First-principles data

| Crystal | Space group | Case | measured | Functional | Result |
|---|---|---|---|---|---|
| Ba₃AlSb₃ | Cmce, no. 64 | holes | - | HSE06 + spin-orbit coupling | Seebeck coefficient S at T = 600 K and doping concentration 1e+18 cm⁻³ 597 μV K⁻¹; Seebeck coefficient S at T = 600 K and doping concentration 1e+19 cm⁻³ 402 μV K⁻¹; Seebeck coefficient S at T = 600 K and doping concentration 1e+20 cm⁻³ 219 μV K⁻¹; Seebeck coefficient S at T = 600 K and doping concentration 1e+21 cm⁻³ 68 μV K⁻¹ |
| Ba₃Ta₂Se₉ | P2₁/c, no. 14 | - | band gap = 1.6 eV (monoclinic Ba3TM2Se9 type, powder, 298 K, UV-vis diffuse reflectance) | r2SCAN | calculated bandgap 1.61 eV |
| Pd₂Pt₂Cu₅Au₁₁ | C2/m, no. 12 | - | - | r2SCAN | formation enthalpy -0.06 eV/atom |
| SiO₂ (silica) | P6₃22, no. 182 | - | SiO2 (P42/mnm): optical gap = 8.75 eV (single crystal, 290 K, optical absorption threshold); SiO2 (phase not stated): band gap = 9.0 eV (indirect) | HSE06 | calculated smallest valence-to-conduction band separation at the same k-point 7.36 eV; bandgap calculated with spin–orbit coupling (SOC) 7.32 eV |